Calculated properties

Q: What does DD-RSH-CAM give for Sr2IrH5 (space group No. 107)?
A: The calculated band gap is 1.49 eV.

Q: What does MS-B86bl give for GaSb3S3Te3 (space group No. 6) (-0.5% axial strain in the [010] direction)?
A: The calculated band gap is 0.00 eV.

Q: What does G0W0@r²SCAN, plus r²SCAN's shift by spin-orbit coupling give for Cs2AgVS4 (space group No. 70) (geometry from r2SCAN plus rVV10 nonlocal correlation)?
A: The calculated band gap is 2.89 eV.

Task: estimate the HSE06 result for CoTe7S7O29(SO3) (space group No. 1).
Answer: calculated band gap 1.80 eV

When HfTiO4 (orthorhombic, Pbcn) is measured, the optical gap is 3.42 eV (nanostructure, nanocrystalline sputtered film, allowed indirect transition, optical transmission).
Task: estimate the PBEsol+DMFT result for hafnium titanate (space group No. 141).
Answer: calculated band gap 5.07 eV

Q: What does LDA give for La2Ni3 (space group No. 64) (uniaxial strain ∥ [001]: +2%, transverse dimensions constant)?
A: The calculated band gap is 0.00 eV.

Task: estimate the optB86b-vdW result for ZrNi2P2 (space group No. 139) (+1% (100) biaxial strain).
Answer: calculated band gap 0.00 eV

Q: What does HSE06+D3(BJ) give for C10H8I2N2Pt (space group No. 15) (4 GPa)?
A: The calculated band gap is 2.18 eV.

Experimentally, NbS2 (phase not stated) at ambient pressure has a band gap of 0 eV (a metal, no gap).
Q: What does vdW-DF-cx give for 3R-niobium disulphide (1 GPa)?
A: The calculated band gap is 0.00 eV.

Task: estimate the HSE06 result for InSb3O6 (space group Pbca).
Answer: calculated band gap 2.54 eV

When unstrained SrCu2O2 (I41/amd) is measured, the band gap is 3.34 eV (polycrystal, spectroscopic ellipsometry).
Task: estimate the HSE06 result for SrCu2O2 (space group I41/amd) (-1.6% uniaxial strain along [110]).
Answer: calculated band gap 3.08 eV

Task: estimate the PBEsol result for AuAg2 (space group No. 12) (-1.5% (001) biaxial strain).
Answer: calculated band gap 0.00 eV

Task: estimate the HSE06 result for Li2HgMnBr6 (space group R3).
Answer: calculated band gap 2.68 eV

Q: What does evGW0@r²SCAN give for CaGe3Te4 (space group No. 6)?
A: The calculated band gap is 0.73 eV.

Q: What does HSE06 give for Cu4In3Bi (space group No. 25)?
A: The calculated band gap is 0.00 eV.

Task: estimate the r²SCAN+U result for Ag2CoF6 (space group P21/c).
Answer: calculated band gap 0.38 eV

Task: estimate the rVV10 result for MoTlOCl4 (space group No. 5).
Answer: calculated band gap 0.39 eV

Task: estimate the r2SCAN result for K4In2Si8O21 (space group P21/c).
Answer: calculated band gap 4.59 eV

Task: estimate the DD-r²SCANH result for Cs4Ca2Te3S (space group No. 8) (under +4.5% shear between [001] and [010]).
Answer: calculated band gap 3.94 eV

Task: estimate the GW (G0W0@r²SCAN) result for lithium dihydrogen arsenate (space group No. 33).
Answer: calculated band gap 8.07 eV

Task: estimate the HSE06 result for Rb2KF3 (space group Immm).
Answer: calculated band gap 7.78 eV

Task: estimate the HSE06 result for Li4PtRhO6 (space group No. 5).
Answer: calculated band gap 1.59 eV

In the lab, unstrained TaTi3 (phase not stated) shows a band gap of 0 eV (a metal, no gap).
Task: estimate the rSCAN result for TaTi3 (space group No. 139) (at the lattice parameters of TaAl3).
Answer: calculated band gap 0.00 eV

Task: estimate the HSE06 result for HfCuGe (space group No. 186) (at the lattice parameters of HfCuSn).
Answer: calculated band gap 0.00 eV

Task: estimate the HSE06 result for La3BiO6 (space group No. 15).
Answer: calculated band gap 3.65 eV

Task: estimate the HSE06 result for Ba2Sr4Al3Sb3O18 (space group No. 164).
Answer: calculated band gap 4.58 eV

Q: What does HSE06 give for MgCdTe2 (space group P4/mmm) (1 + 1 superlattice)?
A: The calculated band gap is 0.00 eV.

Task: estimate the optPBE-vdW result for TiAu4 (space group No. 87) (-2% (001) biaxial strain).
Answer: calculated band gap 0.00 eV

Q: What does TASK give for a 2D sheet of Sn2NiF6 (space group No. 147) (1L nanosheet)?
A: The calculated band gap is 2.86 eV.

Q: What does HSE06 give for KNaTiO3 (space group No. 15)?
A: The calculated band gap is 5.48 eV.

Q: What does HSEsol give for the (100) facet of SrCoNiP2 (space group No. 119) (slab thickness = 7.6 Å)?
A: The calculated band gap is 0.00 eV.

Q: What does r2SCAN give for LaWN2 (space group No. 123)?
A: The calculated band gap is 0.00 eV.